The ionization energy of hydrogen is 13.60 eV.

The ionization energy of helium is 24.59 eV.

Lithium's ionization energy is 5.39 eV.

The element beryllium has an ionization energy of 9.32 eV.

The element boron has an ionization energy of 8.30 eV.

The ionization energy of carbon is 11.26 eV.